DFT results

With PET-OMAD-S (machine-learned potential), we obtain for tetragonal In₅Sn₃ [#123] (remark: doubtful: it relaxed to a cell whose proportions differ from the given one's by over 8%) a volume per atom of 25.9 Å³/atom.
Calculations on monoclinic Ag₄AsSe₃ [#9] with r2SCAN meta-GGA yield a DOS at EF of 0.18 per eV per atom.
With r2SCAN meta-GGA, we obtain for CaRu4Sn6 [I-42m] a DOS at EF of 0.55 per eV per atom.
With HSE06 hybrid DFT, we obtain for orthorhombic C₅H₂N₄ [#29] a computed bandgap energy of 3.41 eV.
With r2SCAN meta-GGA, we obtain for La4NiPt2 [C2/m] (remark: metallic, and in good metals electrons carry most of the heat) a Pugh's ratio B/G of 3.19, a longitudinal sound velocity of 2.89 km s⁻¹, a transverse wave speed cT of 1.36 km s⁻¹, a mean acoustic wave velocity of 1.53 km s⁻¹, a θ_Debye of 149 K and a minimum lattice thermal conductivity of 0.33 W m-1 K-1.
Calculations on orthorhombic SmCoO₃ with r2SCAN+U yield a Co–O nearest-neighbor distance of 1.92 Å and a Sm–O nearest-neighbor distance of 2.30 Å.
With r2SCAN+rVV10, we obtain for orthorhombic BaGd₂S₄ [#62] a me* along b of 0.35 m₀, a me* along c of 0.71 m₀ and an electron effective mass along a of 1.1 m₀.
With r2SCAN meta-GGA, we obtain for the hexagonal VPd₃(0001) surface [#194] (film thickness 6.6 Å) a WF of 4.69 eV.
With r2SCAN meta-GGA, we obtain for orthorhombic Ca₂RhPtZn [#44] a mean Bader atomic volume of calcium of 13.8 Å3, a mean Bader atomic volume of rhodium of 26.7 Å3, a mean Bader atomic volume of platinum of 29.5 Å3 and a mean Bader atomic volume of zinc of 18.4 Å3.
Calculations on defect chalcopyrite MnGa₂Se₄ with GGA-PBEsol yield a lowest q = 0 optical phonon frequency ν_opt (minus sign if imaginary) of 70.28 1/cm.
With r2SCAN meta-GGA, we obtain for α-quartz GeO₂ [#152] a 11 component of the elastic stiffness tensor in Voigt notation of 62.7 GPa, a 12 component of the elastic stiffness tensor in Voigt notation of 23.6 GPa, a 13 component of the elastic stiffness tensor in Voigt notation of 25.3 GPa, a 33 component of the elastic stiffness tensor in Voigt notation of 112 GPa, a 44 component of the elastic stiffness tensor in Voigt notation of 34.6 GPa and a 14 component of the elastic stiffness tensor in Voigt notation of -0.2 GPa. Measurements on it find a C11 of 68.1 GPa (single crystal, Brillouin scattering), a C12 of 22 GPa (single crystal, Brillouin scattering), a C13 of 32 GPa (single crystal, Brillouin scattering), a C33 of 118 GPa (single crystal, Brillouin scattering) and a C44 of 37 GPa (single crystal, Brillouin scattering).
With GGA-PBEsol, we obtain for wurtzite-stannite MgCu₂SiS₄ a formation energy per atom of -0.75 eV per atom.
With r2SCAN+U, we obtain for K5PuO6 [C2/m] a volume per atom of 17.8 Å³/atom.
Calculations on orthorhombic SnSiO₄ [#17] with r2SCAN meta-GGA yield a hole conductivity effective mass (directional harmonic mean) of 2.868 m₀.
With r2SCAN meta-GGA, we obtain for orthorhombic BaZr₅N₇ [#63] a volume per atom of 13.7 Å³/atom.
With r2SCAN meta-GGA, we obtain for orthorhombic ZrP₂ [#62] an unscreened Drude plasma energy of 2.25 eV, a lowest of the three principal unscreened plasma energies of 1.57 eV, a lowest-energy plasmon of 19.50 eV, a solar absorptivity of the opaque material of 51 %, a T_vis of a 10 nm film of 23 % and a width of the hyperbolic region of 0.00 eV.
Calculations on rhombohedral Sc₃S₂ [#166] with r2SCAN+rVV10 yield a total magnetic moment per atom of 0.20 Bohr magnetons per atom.
Calculations on rhombohedral K₃Na₃CdBr₈ [#166] with HSE06 hybrid DFT yield a computed min. direct gap of 4.62 eV and a computed band gap in the presence of spin-orbit coupling of 4.55 eV.
With r2SCAN+rVV10, we obtain for Ra4PbTe5 [I4/mmm] a Pb–Te nearest-neighbor distance of 3.35 Å and a Ra–Te nearest-neighbor distance of 3.44 Å.
Calculations on YbHAt [P4/nmm] with HSE06 hybrid DFT yield a computed min. direct gap of 2.37 eV, a computed band gap in the presence of spin-orbit coupling of 1.63 eV and a computed min. direct gap (incl. SOC) of 1.75 eV.
With vdW-DF-cx, we obtain for rhombohedral Zr₃Ta₃AlIr [#155] (superlattice, 2/2 stacking) (remark: doubtful: it includes the strain energy of another functional's geometry) a formation energy per atom of -0.28 eV per atom.
With r2SCAN meta-GGA, we obtain for orthorhombic Mn₃Ir₄Ga [#47] a maximum spin moment within an atomic sphere of 3.78 μB.
Calculations on triclinic PbPd₂Pa₂S₆ [#2] with r2SCAN meta-GGA yield a hole effective mass at 23° from the normal to the ac plane of 0.47 m₀, a hole effective mass mh* at 25° to the [101̄] axis of 2.6 m₀ and a hole effective mass mh* at 8° to the [011] axis of 12 m₀.
Calculations on ScAgGa [P63/mmc] with r2SCAN meta-GGA yield a σ_abs/V for a small spherical nanoparticle in water at λ = 400–700 nm of 20 μm²/μm³ and a σ_abs/V for a small spherical nanoparticle in water at λ = 700–1350 nm of 5.7 μm²/μm³.
With r2SCAN+SOC, we obtain for tetragonal Nb₄CN [#119] a formation energy per atom of -0.70 eV per atom.
Calculations on trigonal FeTiIrO₆ [#163] with r2SCAN+U yield a formation energy per atom of -1.84 eV per atom.
Calculations on monoclinic CsTi₂Cl₇ [#11] with r2SCAN+U+rVV10 yield a ΔE_hull of 7 meV/atom and a theoretical density of 2.99 g/cc.
With r2SCAN+rVV10 with HSE06 band edges, we obtain for NaCl (110) on top of Ca₃BiN (110) an Ev(NaCl) - Ev(Ca₃BiN) of -4.61 eV and an Ec(NaCl) - Ec(Ca₃BiN) of 1.36 eV.
Calculations on non-crystalline Si₀.₈Ba₀.₂O₀.₄₃N₀.₉₁₃ with r2SCAN with HSE06's shift (remark: a learned potential made the glass) yield a computed Tauc band gap of 4.389 eV and an index of refraction at 633 nm of 1.880.
With HSE06 hybrid DFT, we obtain for orthorhombic ZnFeF₄ [#65] a computed bandgap energy of 2.84 eV.
Calculations on orthorhombic CaZr₂TeO₈ [#65] with r2SCAN meta-GGA yield a Te–O nearest-neighbor distance of 1.92 Å, a Zr–O nearest-neighbor distance of 2.03 Å and a Ca–O nearest-neighbor distance of 2.21 Å.
Calculations on monoclinic Rh₃Cu [#12] with r2SCAN meta-GGA yield a shear modulus of 119 GPa, a modulus of elasticity in tension of 308 GPa, a Poisson's ratio ν of 0.29, a theoretical density of 11.6 g/cc, an incompressibility K of 247 GPa and a Ranganathan–Ostoja-Starzewski anisotropy index of 0.53.